When C2H8AuClN4S2 (C2/c) is calculated with r2SCAN+rVV10, the volume is 12.0 Å³/atom. In the lab, it shows a volume of 12.55 Å³/atom (293 K, diffraction). We ran DFT (r2SCAN) on GaFeMn (Pnma, no. 62) and found that its volume is 13.2 Å³/atom. When BiGa2Ir4Nb4Sb (I-4, no. 82) is calculated with hybrid DFT (HSE06), the volume is 19.0 Å³/atom. We ran DFT (r2SCAN) on Pt4GdCa (F-43m, no. 216) and found that its volume is 18.7 Å³/atom. We ran PET-MAD-S 1.6+D3(BJ) (machine-learned potential) on Ga2In2ScN5 (Cm, no. 8) and found that its volume is 13.5 Å³/atom. When PdMgY2O5 (P2/c, no. 13) is calculated with DFT (r2SCAN), the volume is 13.4 Å³/atom. When ReRbCl6 (R-3, no. 148) is calculated with r2SCAN+rVV10, the volume is 25.6 Å³/atom. When PdCsSe (P2_1/c, no. 14) is calculated with r2SCANh, the volume is 31.3 Å³/atom.